First-principles data

SCAN gives CsCl-type BePd a density of electronic states g(E) within roughly 0.2 eV on either side of the Fermi level of 0.386 states/eV per atom and a mean Fermi velocity ⟨v$_{F}$⟩ of 6.168 10⁵ m/s.
r2SCAN gives the (001) surface of BaHo2NiO5 (P4/mbm) (no spin) a γ$_{surf}$ of 1.62 J m⁻².
When NaCu3Ru4O12 (Im-3) is measured, the volume is 10.16 Å³/atom (diffraction). PBE gives NaCu3Ru4O12 (Im-3) an atomic volume of 10.2 Å3/atom.
In the lab, unstrained ZnSe (F-43m) shows an electron mass of 0.16 m_e (298 K, density-of-states). r²SCAN+D3(BJ) gives ZnSe (+1.5% (001) biaxial strain, out-of-plane dimension fixed) an electron band mass of 0.12 m_0.
mBJ predicts that ordered Cd$_{0.5}$Hg$_{0.5}$Se (#115) has a computed electronic band gap of 0.93 eV.
r²SCANh gives Ta$_{3}$NiS$_{6}$ (#182) a formation energy per atom of -1.22 eV/atom.
the study of a defect (r²SCAN+rVV10, against HSE06's band edges) gives a H interstitial defect (H$_\text{i}$) in ordered Cs$_{0.5}$Rb$_{0.5}$S (#59) a defect formation enthalpy at mid-gap E$_{F}$ under the growth conditions most favourable to the defect of 0.88 eV.
As measured, ZnSiAs2 (chalcopyrite, I-42d) has a density of 4.72 g/cm³ (298 K, X-ray). r²SCAN+rVV10 gives ZnSiAs$_{2}$ (#112) a theoretical density of 4.76 g/cm3 and a cohesive energy per atom of 3.40 eV/atom.
PET-OMAD-S (machine-learned potential) predicts that InLu$_{3}$C (#221) has a formation energy per atom of -0.57 eV/atom.
an optimally tuned hybrid with spin-orbit coupling predicts that CaGeN2 (I-42d) has a computed electronic band gap of 4.40 eV.
r²SCAN+U predicts that OsMn$_{2}$Li$_{3}$O$_{6}$ (#12) has a theoretical density of 5.85 g/cm3 and a formation energy ΔE$_{cp}$ relative to the most competing phases of 83 meV per atom.
revPBE predicts that Hf2Pd (I4/mmm) has a minimum optical phonon frequency ω$_{min}$ at the Γ point (imaginary modes negative) of 108.0 1/cm.
r2SCAN predicts that In$_{3}$SiTe$_{2}$ (#164) has a formation energy per atom of -0.13 eV/atom.
PBE+D3(BJ) gives orthorhombic MgSiN$_{2}$ (#33) (remark: doubtful: it includes the strain energy of another functional's geometry) a formation energy per atom of -1.28 eV/atom.
r²SCAN+U gives Na2Co3Sb2O7 (P3) a theoretical density of 4.49 g/cm3.
Measurements on TiNbCN (alloy, Fm-3m) find a Young's modulus of 460 GPa (sound velocity). PBEsol predicts that TiNbCN (#156) has a density of electronic states g(E) within roughly 0.2 eV on either side of the Fermi level of 0.447 states/eV per atom, a mean Fermi velocity ⟨v$_{F}$⟩ of 3.284 10⁵ m/s, a G$_{VRH}$ of 167.2 GPa, a Hill-averaged Young's modulus of 418.5 GPa, an elastic stiffness c11 of 499.0 GPa and an elastic stiffness c12 of 124.4 GPa.